Simulation summary

* SrSi6N8 [Imm2], C on N's site, site 4d at 0 0.32 0.14, in the growth that favours it most: r2SCAN with HSE06 band edges defect formation enthalpy with the Fermi energy at midgap 1.44 eV
* LuGa(BO$_3$)$_2$ [R$\bar{3}$, rhombohedral]: HSE06 calculated minimum direct band gap 7.07 eV, calculated SOC-corrected band gap 6.85 eV
* WMoTe$_3$Se [P$\bar{6}$m2, hexagonal]: r2SCAN+rVV10 mean net atomic charge of W from Bader analysis 0.71 e, mean net atomic charge of Mo from Bader analysis 0.88 e, mean net atomic charge of Te from Bader analysis -0.34 e, mean net atomic charge of Se from Bader analysis -0.57 e
* Y$_2$HfPt$_4$Ga$_3$ [P$\bar{4}$m2, tetragonal]: r2SCAN unscreened Drude plasma energy 3.16 eV, minimum unscreened ħω_p over polarizations 2.15 eV, ħω of the lowest plasmon 14.54 eV, −ε$_1$/ε$_2$ at 633 nm 0.04, solar absorptance α$_s$ (opaque) 45 %, visible transmittance T$_{vis}$ at a film thickness of 10 nm 30 %
* V2GdK2RbO8 [P-3m1]: r2SCAN N$_V$ (300 K) 1e+21 cm^-3, VB1–VB2 splitting in the spin channel of the VBM 0.00 eV, E$_{VBM}$ − E$_{VBM}$(opposite spin) 0.00 eV
* HgO2 [C2/m]: r2SCAN+rVV10 smallest oxygen–oxygen separation d$_{min}$ 1.46 angstrom, closest Hg–O contact distance 2.06 angstrom
* CsNaU$_2$O$_7$ [P4/mmm, tetragonal]: r2SCAN average Bader volume of Cs 38.3 Å3, average Bader volume of Na 9.7 Å3, average Bader volume of U 14.5 Å3, average Bader volume of O 17.0 Å3
* Hf$_2$Au$_2$Al$_3$Ga [Fmmm, orthorhombic]: PET-MAD-S 1.6 (machine-learned potential) ΔE$_f$ -0.50 eV atom⁻¹
* MgCdVO$_4$ [Cm, monoclinic]: PBEsol atomic volume 12.2 A^3/atom
* Pb$_3$PO$_4$F$_3$ [P1, triclinic]: PBEsol (remark: doubtful) harmonic average of the effective mass of holes over crystal directions 2.119 mₑ
* ScOsO$_4$ [P2$_1$/c, monoclinic]: r2SCAN ΔE$_f$ -2.27 eV atom⁻¹
* Ta3GaC [Cmcm], pH: 7: a Pourbaix diagram (r2SCAN, with tabulated energies of ions and oxides) aqueous decomposition free energy ΔG$_{pbx}$ at 1.23 V and pH 7 7.32 eV atom⁻¹, atomic fraction lost to dissolution or gas evolution at pH 7 and 1.23 V (excluding O and H) 20 %, volume ratio of oxygen-containing solid products to the parent phase at pH 7 and 1.23 V 2.0
* Sc$_6$Ir$_3$Ni$_2$Pd [Cmmm, orthorhombic]: HSE06 ΔE$_f$ -0.96 eV atom⁻¹
* Fe2ZnGa [P4/mmm]: r2SCAN Fermi-level DOS projected onto Fe 3d orbitals (per eV per Fe atom) 0.72, Fermi-level DOS projected onto Zn 3d orbitals (per eV per Zn atom) 0.017, Fermi-level DOS projected onto Ga 4s orbitals (per eV per Ga atom) 0.037, Fermi-level DOS projected onto Ga 4p orbitals (per eV per Ga atom) 0.32
* Al$_3$GaC$_2$O$_2$ [Fmm2, orthorhombic]: HISS atomic volume 11.2 A^3/atom
* Mg$_2$Ir$_2$Ga [P4/mbm, tetragonal]: r2SCAN imaginary part of the dielectric constant due to interband transitions at 0.5 eV 0.14, imaginary part of the dielectric constant due to interband transitions at 0.75 eV 3.2, imaginary part of the dielectric constant due to interband transitions at 1 eV 6.8, imaginary part of the dielectric constant due to interband transitions at 1.25 eV 6.4, imaginary part of the dielectric constant due to interband transitions at 1.5 eV 10, imaginary part of the dielectric constant due to interband transitions at 2 eV 19
* Ni6InSb [Pmm2]: r2SCAN N(E$_F$) with SOC 0.60 per eV per atom
* PtSeTe [P2$_1$/m, monoclinic]: r2SCAN-L calculated VBM–CBM gap 0.00 eV
* Mg$_2$PbZnTe$_4$ [Pm, monoclinic]: PBEsol atomic volume 32.8 A^3/atom
* CsLaZn$_2$Br$_8$ [R$\bar{3}$, rhombohedral]: r2SCAN+rVV10 Cs 5p PDOS per atom integrated over occupied states 6.0, DOS-weighted average of E − E$_{VBM}$ over occupied Cs 5p states -6.70 eV, La 5d PDOS per atom integrated over occupied states 1.5, La 4f PDOS per atom integrated over occupied states 0.2, DOS-weighted average of E − E$_{VBM}$ over occupied La 4f states -1.47 eV, Zn 3d PDOS per atom integrated over occupied states 10
* TaRu$_2$Te$_6$ [C2/m, monoclinic]: r2SCAN+rVV10 μ$_{0M}$ 0.020 T, spin polarisation at the Fermi level -2 %
* Ir$_2$Rh$_2$Cu [Cm, monoclinic]: PBEsol DOS within ~0.4 eV of E$_F$ 1.052 states/eV per atom, polycrystalline shear modulus in the Voigt-Reuss-Hill approximation 154.3 GPa, Hill Young's modulus E$_H$ 395.7 GPa, maximum zone-centre vibrational frequency of the computational cell 228.9 cm^-1, isotropic Poisson ratio (VRH) 0.282, polycrystalline P-wave velocity 5.594 km/s
* GeMo2O7 [Pnma]: r2SCAN+rVV10 ΔE$_f$ -2.00 eV atom⁻¹
* LaFe$_2$In [Pmma, orthorhombic]: r2SCAN bulk modulus B 68 GPa
* amorphous Ge8Se77S15: r2SCAN with HSE06's shift (remark: a learned potential made the glass) refractive index at a wavelength of 1550 nm 2.510
* BaMgRhIn$_2$ [P4/mmm, tetragonal]: r2SCAN unscreened Drude plasma energy 2.79 eV, ħω of the lowest plasmon 10.98 eV, solar absorptance α$_s$ (opaque) 53 %, visible transmittance T$_{vis}$ at a film thickness of 10 nm 24 %, width of the hyperbolic frequency range 0.00 eV, average interband contribution to Im(ε) in the 800–2500 nm range 13
* HfGeSi$_2$O$_8$ [Immm, orthorhombic]: r2SCAN crystal density 6.422 g/cc, mean NN distance 1.824 angstrom, cell parameter a 5.758 angstrom, cell length b 6.151 angstrom, c 6.356 angstrom, average of the 6 shortest interatomic distances from the Hf site 2.026 angstrom
* olivine-type CaYGaO4 [Pnma], ion: Mn2+, site: Y: a hybrid's calculation of manganese's light (HSE06 ΔSCF on r2SCAN+U's structure, scaled to measurement) E$_{em}$(Mn²⁺) 2.17 eV
* BeZnSeTe [Pmm2, orthorhombic]: evGW@r2SCAN calculated E$_g$^dir 2.882 eV
* Sr$_2$CoGaN [P4/mmm, tetragonal]: r2SCAN unscreened Drude plasma energy 2.71 eV, minimum unscreened ħω_p over polarizations 2.28 eV, ħω of the lowest plasmon 10.29 eV, solar absorptance α$_s$ (opaque) 49 %, visible transmittance T$_{vis}$ at a film thickness of 10 nm 40 %, width of the hyperbolic frequency range 0.00 eV
* Ag3PS4 [Pmn21], Bi substituting for Ag (site 1 of 2), 1 in 12: r2SCAN+D3(BJ) substitutional energy 0.86 eV
* ZrMnPt$_2$ [I$\bar{4}$m2, tetragonal], spins up-up-down: AM05 net magnetization 0.29 μB/atom